DFT results

1. Cd12Ge17B8O58 (P-4): r2SCAN+rVV10 volume per atom 11.0 Å^3/atom; vs measured: volume = 11.02 Å³/atom (293 K, diffraction)
2. (012)-oriented C20H22CdN8O6 surface (P-1), H (out of CH) termination above H (out of CNH), C (out of C2N), H (out of CH), H, N (out of O2NH), H, C (out of CH), C, H (out of CH), H, O2H (out of O2NH), H, C (out of CH), CN (out of C2N), CN (out of CNH), CO, C, NH, C (out of CH) and CdC2H2, from the bulk band edges: r2SCAN+rVV10 surface IP 5.03 eV
3. ZrTiGa (P63/mmc): r2SCAN meta-GGA unscreened plasma energy of the conduction electrons 3.60 eV, lowest principal unscreened plasma frequency 3.02 eV, energy of the lowest-lying plasmon 16.73 eV, opaque-surface solar absorptance α_sol 45 %, visible transmittance T_vis at a film thickness of 10 nm 22 %, spectral extent of optical hyperbolicity 0.00 eV
4. NaScS2 (R-3m), conduction-band electrons: HSE06+SOC maximum power factor per unit relaxation time (PF/τ) at 300 K 15 ×10¹⁰ W/(m K² s), maximum power factor per unit relaxation time (PF/τ) at 600 K 40 ×10¹⁰ W/(m K² s), maximum power factor per unit relaxation time (PF/τ) at 900 K 72 ×10¹⁰ W/(m K² s)
5. RbDy2CuSe4 (Cmcm): r2SCAN+rVV10 (remark: 4f levels left out) energy above the ground-state hull 0.0 meV/atom, volumetric mass density 6.37 g/cm^3
6. Zn2NiO3 (P-3m1): DFT (PBEsol) effective mass of electrons 0.24 m0
7. Ti2FeAuCo2Al2 (P-4m2), (001)-plane biaxial strain: -1.5%: SevenNet-l3i5 (machine-learned potential) (remark: doubtful: it relaxed to a cell whose proportions differ from the given one's by over 8%) volume per atom 13.2 Å^3/atom
8. SrPd5Sn2 (Immm): r2SCAN meta-GGA C_abs/V of a small sphere in water (400–700 nm) 24 μm²/μm³, C_abs/V of a small sphere in water (700–1350 nm) 5.6 μm²/μm³